Simulation summary

- Ba2Cu4Te4O11Cl4 (P-1): DFT (r2SCAN) magnetization M 0.0 μ_B/atom
- Y8Si7CO28 (Cm): r2SCAN0 magnetization M 0.0 μ_B/atom
- ScAlO3 (Pnma): DFT (r2SCAN) magnetization M 0.0 μ_B/atom
- ThCoCl6 (Pnna): r2SCAN+U+rVV10 magnetization M 0.0 μ_B/atom
- vanadium(IV) oxyfluoride (P2): r2SCAN+U magnetization M 0.0 μ_B/atom
- Fe4ZrHf3 (P4/mmm): DFT (r2SCAN) magnetization M 0.0 μ_B/atom
- Pd12Ni3Cr (P4/mmm): DFT (r2SCAN) magnetization M 0.2 μ_B/atom
- tungsten sulfide selenide (P31m): r2SCAN+rVV10 magnetization M 0.0 μ_B/atom
- SnPd8Mn2 (C2/m): DFT (r2SCAN) magnetization M 0.0 μ_B/atom
- Au2Pd6V (C2/m): SOGGA magnetization M 0.1 μ_B/atom
- rhombohedral MnLa2CoO6: AM05 magnetization M 0.6 μ_B/atom [observed: MnLa2CoO6 (P21/c): saturation moment per atom 0.568 μB (powder, 5 K, vibrating-sample magnetometry at 5 T)]
- FeYB (P4/nmm), P = 8 GPa: DFT (LDA) magnetization M 0.0 μ_B/atom
- RuHoB2 (Pnma): DFT (r2SCAN) (remark: 4f moments left out) magnetization M 0.0 μ_B/atom
- RuPu (Pm-3m), (1 1 0) surface plane, 11.7 Å thick: DFT (PBEsol) (remark: doubtful) magnetization M 2.2 μ_B/atom
- SiBO2N (Ima2): DFT (r2SCAN) magnetization M 0.0 μ_B/atom
- PtFe7 (Cmmm): SCAN magnetization M 2.3 μ_B/atom